DFT results

As measured, BiI (C2/m) has a band gap of 0.14 eV (ARPES on cleaved).
Q: What does HSE06 give for beta-bismuth(I) iodide?
A: The calculated band gap is 1.25 eV.

Task: estimate the r2SCAN+rVV10 result for a cubic InAs (111)A/orthorhombic MgB$_{4}$ (100) stack.
Answer: work of separation 0.821 J/m² and shortest distance across 2.64 Å

Task: estimate the r2SCAN+rVV10 result for the thallium dysprosium sulfide TlDyS$_{2}$ in R$\bar{3}$m.
Answer: field gradient Vzz (Tl) -7.65 ×10²¹ V/m², field gradient's asymmetry (Tl) 0.00, field gradient Vzz (S) 1.13 ×10²¹ V/m², field gradient's asymmetry (S) 0.00, quadrupole coupling size (S) 1.89 MHz and highest NQR line (S) 0.947 MHz

Q: What does r2SCAN with HSE06 band edges give for substitutional Cl on the O site in epsilon-silver vanadium oxide (4i, frac. coords. 0.18 0 0.02, atomic μ fixed by the host's decomposition phases) (remark: further charges may be stable)?
A: The formation energy with Fermi level at valence band top (charge 0) is 1.71 eV.

Task: estimate the HSE06 result for the (110) surface plane of yttrium silver tin telluride YAgSnTe$_{3}$ in P2$_{1}$/m (slab thickness = 7.6 Å).
Answer: calculated band gap 1.56 eV

Q: What does r2SCAN+U give for Tutton salt Tl$_{2}$Ni(SO$_{4}$)$_{2}$·6H$_{2}$O?
A: The vibrational free energy (50 K) is 170 meV/atom, the vibrational free energy (100 K) is 168 meV/atom, the vibrational free energy (200 K) is 158 meV/atom, the vibrational free energy (298 K) is 143 meV/atom, the vibrational free energy (600 K) is 70 meV/atom and the vibrational free energy (1000 K) is -69 meV/atom.

Task: estimate the r2SCAN result for intermetallic Y$_{4}$MgAg$_{2}$Zn in R$\bar{3}$m.
Answer: mean Bader charge (Y) 1.45 e, mean Bader charge (Mg) 0.07 e, mean Bader charge (Ag) -2.11 e and mean Bader charge (Zn) -1.67 e

Task: estimate the r2SCAN+rVV10 result for Ga$_{2}$Te$_{2}$Se in Cc.
Answer: elastic constant (C44) 17.6 GPa, elastic constant (C55) 15.5 GPa, elastic constant (C66) 20.6 GPa, elastic constant (C15) -2.2 GPa, elastic constant (C25) 0.2 GPa and elastic constant (C35) -3.7 GPa

Q: What does r2SCAN, for the best-conducting or the mean polarisation give for intermetallic Ta$_{5}$W$_{2}$ in I4/mmm (remark: above a zero of ε1 at 1.83 eV that is too damped to count)?
A: The energy of the lowest plasmon for the best-conducting or the mean polarisation is 23.22 eV.

Task: estimate the r2SCAN result for the sodium lithium aluminum selenide NaLiAl$_{2}$Se$_{4}$ in I$\bar{4}$ (remark: doubtful).
Answer: hole mass (harmonic mean over directions) 0.674 m_e

Q: What does r2SCAN give for the (010) surface of TiAl in Pmma (13.5 Å film)?
A: The mean distance to the nearest neighbour is 2.770 Å, the distance between the film's outermost nuclei is 11.60 Å and the shortest distance between two atoms is 2.733 Å.

Q: What does HSE06 give for the scandium indium tin carbide Sc$_{4}$InSnC$_{2}$ in P$\bar{6}$m2?
A: The calculated band gap is 0.00 eV.

Q: What does r2SCAN give for the (111) surface plane of palladium boride Pd$_{7}$B$_{4}$ in C2/c?
A: The surface energy is 1.50 J/m².

Q: What does AM05 give for Ba3Cu2AgO6 in C2/m (remark: doubtful: it includes the strain energy of another functional's geometry)?
A: The energy of mixing from BaCuO2 and BaAgO2 in the P4/mmm structure is -4.665 meV/atom.

Task: estimate the r2SCAN+rVV10 and r2SCAN result for the magnesium indium telluride Mg$_{2}$In$_{2}$Te$_{5}$ in P$\bar{3}$m1.
Answer: electron Frohlich coupling 0.561, electron polaron binding 11 meV, electron polaron mass 0.13 m_e, hole Frohlich coupling 1.78, hole polaron binding 34 meV and mean longitudinal polar phonon 19 meV

Task: estimate the r2SCAN+U result for BaCo$_{3}$(P$_{2}$O$_{7}$)$_{2}$ in P2$_{1}$/c.
Answer: net magnetic moment 0.00 μB per atom

Q: What does r2SCAN+rVV10 give for C10H12O3 in P-1?
A: The electron mass (at 6° from b) is 1.2 m_e, the electron mass (at 10° from the normal to the ab plane) is 2.8 m_e and the electron mass (at 11° from the normal to the bc plane) is 8.5 m_e.

Q: What does PBEsol give for K2AgMnBr6 in C2/m (spins alternating (001) planes)?
A: The largest spin moment on one atom is 3.768 μB and the energy relative to the ferromagnetic start is 50.99 meV per Mn atom.

Q: What does r2SCAN+rVV10 give for chalcopyrite LISe?
A: The formation energy is -1.03 eV per atom.

Q: What does r2SCAN+rVV10 with HSE06 band edges give for the rock-salt LiI (110)/orthorhombic Pb$_{3}$O$_{4}$ (100) heterojunction?
A: The valence offset (film less substrate) is 0.52 eV and the conduction offset (film less substrate) is 3.74 eV.

Q: What does r2SCAN give for the zirconium ruthenium silicide ZrRu$_{2}$Si$_{2}$ in I4/mmm?
A: The mean Bader charge (Zr) is 1.79 e, the mean Bader charge (Ru) is -1.27 e and the mean Bader charge (Si) is 0.37 e.

Task: estimate the HSE06 result for the strontium tantalum vanadium oxide Sr$_{3}$Ta$_{2}$VO$_{9}$ in P$\bar{3}$m1.
Answer: sizes of the largest moments within atomic spheres (V) 2.01 μB

Task: estimate the r2SCAN with HSE06 band edges result for substitutional Cl on the O site in scheelite-type strontium chromate(VI) (in the growth limit that most favours this defect) (remark: further charges may be stable).
Answer: formation energy with Fermi level at valence band top (charge +1) -0.29 eV and formation energy with Fermi level at valence band top (charge 0) 1.86 eV

Q: What does r2SCAN+rVV10 give for the promethium silver telluride PmAg$_{3}$Te$_{3}$ in R$\bar{3}$ (remark: 4f moments left out)?
A: The net magnetic moment is 0.00 μB per atom.

Task: estimate the PBEsol+DMFT result for the titanium iron nitride Ti$_{2}$FeN in P6$_{3}$/mmc (lattice fixed to that of Hf$_{2}$FeN).
Answer: largest lasting moment of a d shell in the paramagnet 1.528 μB, largest instantaneous moment of a d shell 2.291 μB and mass enhancement of the quasiparticles 2.524

Task: estimate the PBEsol+DMFT result for the niobium rhodium bismuth antimonide Nb$_{4}$Rh$_{4}$BiSb$_{3}$ in P$\bar{4}$3m.
Answer: largest lasting moment of a d shell in the paramagnet 0.517 μB, largest instantaneous moment of a d shell 1.830 μB and mass enhancement of the quasiparticles 1.254

Task: estimate the Stillinger-Weber (force field) result for the zinc mercury telluride Zn$_{5}$HgTe$_{6}$ in P1 (remark: doubtful: it relaxed to a cell whose proportions differ from the given one's by over 8%).
Answer: shear modulus (Hill average) 18.89 GPa, Young's modulus (Hill average) 52.70 GPa, Poisson's ratio (Hill average) 0.395, longitudinal speed of sound in a polycrystal 4.079 km/s, transverse speed of sound in a polycrystal 1.701 km/s and elastic Debye temperature 190.0 K

Task: estimate the r2SCAN+rVV10 result for chromium(VI) oxide in P2$_{1}$/c.
Answer: mean Bader basin volume (Cr) 7.4 Å³ and mean Bader basin volume (O) 16.6 Å³

Q: What does r2SCAN give for Nb12WSn3 in Pmmm?
A: The calculated band gap is 0.00 eV.

Task: estimate the r2SCAN result for BaPdAlSi2 in I-4m2 (on the lattice of CaPdAlSi2).
Answer: density of states within about 0.2 eV of the Fermi level 0.240 states/eV per atom, Drude plasma energy (mean over directions) 4.287 eV, Drude plasma energy (in the basal plane) 4.697 eV, Drude plasma energy (along c) 3.319 eV, resistivity times mean free path, ρλ (mean over directions) 20.06 10⁻¹⁶ Ω m² and resistivity times mean free path, ρλ (in the basal plane) 17.70 10⁻¹⁶ Ω m²

Task: estimate the r2SCAN result for Ti$_{2}$Fe$_{2}$Ir$_{2}$InGa in P$\bar{4}$m2.
Answer: permittivity at 633 nm (ε1) 7.1 and permittivity at 633 nm (ε2) 19

Task: estimate the r2SCAN+rVV10 shifted to the HSE06 gap result for CeK2I6 in R-3.
Answer: refractive index at 589 nm (across c) 2.45 and refractive index at 589 nm (along c) 2.48